Calculated properties

LiWO$_3$(OH)·H$_2$O (P2$_1$, no. 4) was studied in at 0 K, r2SCAN+rVV10, where its maximum clamped Pockels coefficient r^S equals 32.78 pm/V, its clamped Pockels figure of merit n³r maximised over direction equals 265.5 pm/V and its max. n³r^S/ε (ε parallel to the field) equals 13.94 pm/V.

Within HSE06@PBE, PbSb$_2$O$_6$ (P$\bar{3}$1m, no. 162) is found to have a calculated lowest direct bandgap of 3.479 eV.

SrAcNI2 (C2/m) was studied in r2SCAN+rVV10, where its mean atomic volume equals 33.6 Å^3/atom.

tetragonal SiS$_2$ ((001) in-plane biaxial strain of -1.5%) was studied in DFT (PBEsol), where its elastic stiffness c33 equals 51.93 GPa, its elastic stiffness c44 equals 34.66 GPa, its ΔE vs. the undeformed cell equals 0.665 meV atom⁻¹, its average in-plane normal stress (+ tensile, − compressive) equals -0.315 GPa, its Poisson's ratio (Hill) equals 0.217 and its polycrystalline longitudinal sound velocity equals 4.782 km/s.

TmNi₂Ge₂ (I4/mmm) was studied in DFT (PBEsol), where its heat of formation equals -0.73 eV/atom.

In experiments on unstrained MgO (magnesia, Fm-3m), the band gap is 7.8 eV. Within GW (G₀W₀@PBE), periclase (MgO) (shear strain of +3% between the [110] and [001] directions) is found to have a calculated band-gap energy of 7.04 eV.

The (100) facet of Pt$_2$BeZn (Fm$\bar{3}$m, no. 225) was studied in DFT (PBE), where its surface energy equals 1.30 J m-2.

Within DFT (r2SCAN), RbKSnO2 (P21/m) is found to have a total magnetic moment per atom of 0.00 μ_B/atom.

Experimentally, unstrained Zn (P63/mmc) has a resistivity of 6.1 μΩ cm (293 K, commercial zinc, about 0.1% Pb). hcp Zn (P6$_3$/mmc, no. 194) (+4.5% equibiaxial strain in (11$\bar{2}$0), other strain components zero) was studied in DFT (PBEsol), where its room-temperature resistivity equals 13.5 uOhm cm.

Within DFT (r2SCAN), Li$_2$In$_3$ (P$\bar{3}$m1, no. 164) is found to have a mean atomic volume of 21.2 Å^3/atom.

Ni$_3$AgIn$_2$ (P$\bar{6}$m2, no. 187) was studied in optB86b-vdW, where its mean atomic volume equals 16.7 Å^3/atom.

In the lab, BaI2 (Pnma) shows a cohesive energy of 244.8 kcal/mol, or 3.539 eV per atom (298 K). In the lab, BaI2 (orthorhombic, Pnma) shows a density of 5.15 g/cm³ (298 K). Within r2SCAN+rVV10, BaI2 (P4/nmm) is found to have a ρ of 5.01 g cm⁻³, a ΔE vs. competing phases of 65 meV atom⁻¹ and an E$_{coh}$ of 3.74 eV/atom.

Within r2SCAN+rVV10, CaCuBi (P6$_3$mc, no. 186) is found to have a total magnetic moment per atom of 0.00 μ_B/atom.

When SbPO4 (P21/m) is measured, the density is 4.45 g/cm³ (X-ray density). Within DFT (PBE), SbPO$_4$ (P2$_1$/m, no. 11) is found to have a ρ of 4.01 g cm⁻³, a ΔE vs. competing phases of -115 meV atom⁻¹ and an E$_{coh}$ of 4.97 eV/atom.

HfSiC2 (P-4m2) (-1% biaxial strain in the (001) plane) was studied in PET-MAD-S 1.6 (machine-learned potential), where its ΔE vs. the undeformed cell equals 1.606 meV atom⁻¹ and its average in-plane normal stress (+ tensile, − compressive) equals -2.041 GPa.

Experimentally, K2NaGaAs2 (Ibam) has a volume of 27.31 Å³/atom (diffraction). K2NaGaAs2 (Ibam) was studied in r2SCAN+rVV10, where its mean atomic volume equals 26.8 Å^3/atom.

LiTiBO4 (I-4) was studied in DFT (r2SCAN), where its total magnetic moment per atom equals 0.00 μ_B/atom.

2H-AgInO2 (P63/mmc) was studied in DFT (PBEsol), where its arithmetic mean of the Voigt and Reuss shear moduli equals 31.73 GPa, its E$_{VRH}$ equals 87.70 GPa, its elastic stiffness c11 equals 170.9 GPa, its elastic stiffness c12 equals 72.56 GPa and its elastic stiffness c13 equals 90.42 GPa.

Within DFT (r2SCAN), Pa$_3$Te (Pm$\bar{3}$m, no. 221) is found to have a mean atomic volume of 23.9 Å^3/atom.

Pb$_2$InNbO$_6$ (Cm, no. 8) was studied in hybrid DFT (HSE06), where its heat of formation equals -1.80 eV/atom.

Within DFT (r2SCAN), paraelectric LiTaO$_3$ is found to have a total magnetic moment per atom of 0.00 μ_B/atom.

Within DFT (r2SCAN), CrNiP$_2$ (P2$_1$/m, no. 11) is found to have a mean atomic volume of 12.2 Å^3/atom.

Li$_2$ZnSi$_2$ (I4$_1$/amd, no. 141) was studied in DFT (r2SCAN), where its mean atomic volume equals 14.8 Å^3/atom.

Within PET-MAD, harmonic (on a structure that the potential relaxed and DFT didn't), ScP (Fm$\bar{3}$m, no. 225) is found to have a minimum optical mode frequency at Γ from a machine-learning force field (MLFF, imaginary modes negative) of 291 cm-1, an ω$_{max}$(Γ) (MLIP, no LO-TO splitting) of 291 cm-1, a phonon ω$_{min}$ over cell-doubling q (ML potential, < 0 if imaginary) of 135 cm-1, a wavenumber of the largest imaginary mode from a machine-learned force field (written as negative, 0 if absent) of 0 cm-1, a maximum phonon frequency (machine-learning potential) of 360 cm-1 and a ⟨ω$_{ph}$⟩ (ML potential) of 235 cm-1.